According to r2SCAN, Ga3 Rh1 (space group Cmcm) has a V/N of 15.6 Å³ per atom. In experiments on Ga3 Rh1 (Cmc21), the volume is 15.56 Å³/atom (diffraction).
According to r2SCAN, Hf1 Rh2 Zn1 (space group P4/mmm) has a V/N of 15.0 Å³ per atom.
At the r2SCAN level, Au8 Cu2 Sc1 (space group C2/m) shows a V/N of 16.6 Å³ per atom.
According to SevenNet-0 (machine-learned potential), Ba1 O8 Sb2 Sn1 (space group P-3m1) has a V/N of 18.7 Å³ per atom.